Computed values

Q: What does Boltzmann equation in PET-MAD, on a structure that the potential relaxed and DFT didn't give for ordered ZnGeAs0.5P1.5 in C2 (temperature: 300)?
A: The average κL at 300 K (MLIP, BTE) is 27.66 W/m-K, the lattice thermal conductivity along the most conductive direction at 300 K from the Boltzmann transport equation with a machine-learned potential is 29.46 W/m-K, the Boltzmann-transport lattice thermal conductivity κl along the poorest-conducting direction at 300 K from a machine-learned force field is 26.19 W/m-K, the MLIP-based Boltzmann-transport lattice thermal conductivity anisotropy (highest/lowest direction) at 300 K is 1.12, the isotropic average of κl at 300 K in the absence of isotopic disorder (MLFF-based Boltzmann transport calculation) is 29.30 W/m-K and the phonon ⟨Γ/ω⟩ at 300 K (MLIP, BTE) is 0.80 %.

Task: estimate the r2SCAN result for the (103) surface of CaFe2P2 in I4/mmm (ending in Fe over P).
Answer: displacement of surface iron atoms away from the middle of the slab -0.08 Å

Q: What does r2SCAN give for Au2AgCuSc4 in R-3m?
A: The V/N is 18.9 A^3/atom.

Q: What does r2SCAN give for BaPd in Cmcm?
A: The reflectivity (450 nm) is 39 %, the reflectivity (550 nm) is 43 %, the reflectivity (633 nm) is 42 % and the reflectivity (650 nm) is 42 %.

Q: What does r2SCAN give for Mn23Ho6 in Fm-3m?
A: The L* value is 78, the a* coordinate in CIELAB color space is 0.00, the CIE b* is 7 and the CIELAB chroma is 7.

Task: estimate the LDA result for Ni2YB2C in I4/mmm.
Answer: isotropic modulus of rigidity 83.6 GPa, tensile modulus (isotropic) 222 GPa, isotropic Poisson ratio ν 0.327, second-order elastic constant C11 323 GPa, second-order elastic constant C12 164 GPa and second-order elastic constant C13 163 GPa
Experiment gives Ni2YB2C (I4/mmm) a C11 of 279.4 GPa (77 K, ultrasonic phase method), a C12 of 157 GPa (single crystal, 300 K, resonant ultrasound spectroscopy) and a C13 of 125 GPa (300 K, ultrasound).

Task: estimate the r2SCAN result for layered perovskite Ta2SrLi2O7 in Cmcm.
Answer: ε∞ 4.23, vibrational part of the static dielectric constant 44.1, real part of the refractive index 2.06, birefringence δ 0.079, R (below Eg) 0.120 and electronic polarizability 17.5 Å³ per formula unit

Q: What does r2SCAN+rVV10 give for NaHg2Cl5 in P1?
A: The first-neighbor distance r(Hg–Cl) is 2.33 Å and the first-neighbor distance r(Na–Cl) is 2.68 Å.

Q: What does LDA give for Al4Ru5Nb in P4/mmm (at 6 GPa)?
A: The N(E) within ~0.2 eV of EF is 0.614 states/eV per atom.

Q: What does r2SCAN give for Pt2Rh3V3 in Pmmm?
A: The volume dependence of the magnetic moment, ∂ln m/∂ln V is 7.48 and the hydrostatic bulk modulus is 220 GPa.

Task: estimate the SOGGA result for TiSrF6 in R-3m (-0.75% biaxial strain in the (0001) plane).
Answer: total (electronic + ionic) dielectric constant 18.3

Task: estimate the r2SCAN result for the NbBiO4 (010) surface in Pnna (half a layer of Bi termination above O, from the bulk band edges).
Answer: surface ionization energy 5.34 eV

Task: estimate the SevenNet-0+D3(BJ) (machine-learned potential) result for Be2HgCd2Te5 in R3m.
Answer: second-order elastic constant C44 6.35 GPa, Poisson's ratio νH in the Hill approximation 0.400, longitudinal acoustic velocity (polycrystalline average) 3.091 km s⁻¹, polycrystalline transverse sound velocity 1.261 km s⁻¹ and Debye temperature from elastic constants 138.4 K

Task: estimate the r2SCAN result for K2CN4O5 in P2_1/c.
Answer: first-neighbor distance r(C–O) 1.23 Å, first-neighbor distance r(N–O) 1.25 Å, shortest N–N bond length 1.31 Å and first-neighbor distance r(K–O) 2.67 Å

Task: estimate the r2SCAN+rVV10 result for ThMnTe3 in Cmcm (remark: without LO-TO splitting).
Answer: ω_max(Γ) 215 cm-1

Q: What does r2SCAN give for ordered In0.5GaAl0.5O3 in C2/c?
A: The C44 is 107 GPa, the C55 is 82.6 GPa, the C66 is 49.1 GPa, the C15 is 7.9 GPa, the C25 is 23.2 GPa and the C35 is -16.3 GPa.

Q: What does r2SCAN+U give for CaIn2CrF6 in Pmmn?
A: The E_above_hull is 123 meV per atom and the ρ_calc is 4.33 g cm⁻³.

Task: estimate the r2SCAN result for ordered Sr0.5Ca0.5ZnGe in P-3m1.
Answer: first-neighbor distance r(Zn–Ge) 2.48 Å, first-neighbor distance r(Ca–Zn) 3.19 Å and first-neighbor distance r(Sr–Ge) 3.35 Å

Task: estimate the HSE06 result for a random solid solution of Pt0.629Po0.371S2 in P-3m1.
Answer: calculated bandgap energy 1.37 eV

Q: What does HSE06 give for Sc3Tl2NaF12 in R-3m?
A: The calculated smallest valence-to-conduction band separation at the same k-point is 6.62 eV, the calculated band gap with SOC is 6.30 eV and the calculated lowest direct energy gap with spin–orbit effects is 6.40 eV.

Task: estimate the r2SCAN result for V4Y3GdO16 in C222.
Answer: gadolinium electric field gradient (Vzz) 6.69 ×10²¹ V/m², η of the EFG at Gd 0.17, magnitude of e²qQ/h at the Gd site 206 MHz and highest pure quadrupole resonance frequency of gadolinium 103 MHz

Task: estimate the r2SCAN result for ZnCo4Fe2Si in P4/mmm (1 + 1 superlattice).
Answer: Poisson's ratio νH in the Hill approximation 0.277, longitudinal acoustic velocity (polycrystalline average) 6.569 km s⁻¹, polycrystalline transverse sound velocity 3.648 km s⁻¹ and Debye temperature from elastic constants 543.5 K

Task: estimate the r2SCAN result for HfBeTe in P4/nmm.
Answer: ρ_calc 7.75 g cm⁻³, signed distance to the hull of all other phases (positive above) 597 meV per atom, cohesive energy 4.20 eV atom⁻¹ and N(EF) 0.15 per eV per atom

Q: What does r2SCAN+U give for Mn7FeO10Cl3 in Fm-3m?
A: The avg. Bader vol. (Mn) is 9.2 Å³, the avg. Bader vol. (Fe) is 7.7 Å³, the avg. Bader vol. (O) is 12.9 Å³ and the avg. Bader vol. (Cl) is 27.7 Å³.